1. Cu2GeHgS2Te2 [C2, monoclinic], under biaxial strain of -2% in the (010) plane: GGA-PBEsol lowest zone-center optical phonon frequency (negative if imaginary) 36.23 1/cm
2. Co2Fe5 [P-1, triclinic]: r2SCAN meta-GGA shear modulus G 101 GPa, Young's modulus of elasticity 260 GPa, negative ratio of transverse to axial strain 0.28, ρ 8.23 g/cc, bulk modulus under hydrostatic loading 196 GPa, universal anisotropy factor A_U 0.54
3. C6Cl4O2 [P21/c], at 1.5 GPa: vdW-DF-C09 mean atomic volume 14 Å^3/atom; vs measured: C6Cl4O2 (P21/c) at ambient pressure: volume 16.71 Å³/atom (123 K, diffraction)
4. Co4GaGe3 [R3, rhombohedral]: r2SCAN+DMFT at 600 K with a fixed double counting, paramagnetic energy gap from paramagnetic DMFT 0.0 eV, largest DMFT instantaneous on-site magnetic moment (z component) 1.38 μ_B, maximum persistent local moment μ_loc (one Cartesian component, paramagnetic DMFT) 0.26 μ_B
5. calcium digermanide (CaGe2) [I4_1/amd, tetragonal], (101)-oriented surface: GGA-PBEsol work function 3.0 eV
6. CuHfS4Zr [Imma, orthorhombic]: r2SCAN meta-GGA avg. Bader vol. (Cu) 13.9 Å³, avg. Bader vol. (Hf) 12.6 Å³, avg. Bader vol. (Zr) 12.9 Å³, avg. Bader vol. (S) 24.9 Å³
7. B4Fe2W [Immm, orthorhombic]: r2SCAN meta-GGA shear modulus G 199 GPa, Young's modulus of elasticity 479 GPa, negative ratio of transverse to axial strain 0.20, ρ 9.61 g/cc, bulk modulus under hydrostatic loading 270 GPa, universal anisotropy factor A_U 0.06
8. Ge2Pd3Pt [Ibam, orthorhombic]: r2SCAN meta-GGA E_form -0.5 eV atom⁻¹